## Sc2Rh2O7 (Fd-3m, No. 227)
DFT (r2SCAN) results
Curie point Tc: 209 K
T_ord (mean field): 327 K
θCW: 327 K
magnon band width: 229 meV

## GeVF5 (C2/c, No. 15)
r2SCAN+U results
Curie point Tc: 8.1 K
T_ord (mean field): 28 K
θCW: 28 K
magnon band width: 14 meV
Dsw: 6.3 meV Å²
Aex: 0.05 pJ/m

## V2RhIr3 (Cmmm, No. 65)
DFT (r2SCAN) results
Curie point Tc: 124 K
T_ord (mean field): 167 K
θCW: 167 K
magnon band width: 367 meV

## LiLa2MoO6 (P21/c)
r2SCAN+U results
Curie point Tc: 8.8 K
T_ord (mean field): 12 K
θCW: 12 K
magnon band width: 9.9 meV
Dsw: 29 meV Å²
Aex: 0.09 pJ/m
measured: Curie-Weiss temperature = -45 K (from the Curie regime above about 150 K, from the magnetic susceptibility)

## Cr(BF4)2 (C2/c)
r2SCAN+U results
Curie point Tc: 2.2 K
T_ord (mean field): 3.5 K
θCW: 3.5 K
magnon band width: 1.1 meV
Dsw: 1.2 meV Å²
Aex: 0.02 pJ/m

## Ni2InTaO6 (R3, No. 146)
r2SCAN+U results
Curie point Tc: 40 K
T_ord (mean field): 66 K
θCW: -75 K
magnon band width: 19 meV

## Na2Ni(AsO4)(CO3) (P2_1/m, No. 11)
r2SCAN+U results
Curie point Tc: 20 K
T_ord (mean field): 40 K
θCW: 40 K
magnon band width: 39 meV
Dsw: 36 meV Å²
Aex: 0.09 pJ/m

## NaPbMnCl6 (C2, No. 5)
r2SCAN+U+rVV10 results
remark: Some of its fitted couplings may be false, so none of these values can be relied on
Curie point Tc: 40 K
T_ord (mean field): 51 K
θCW: 51 K
magnon band width: 10 meV
Dsw: 54 meV Å²
Aex: 0.37 pJ/m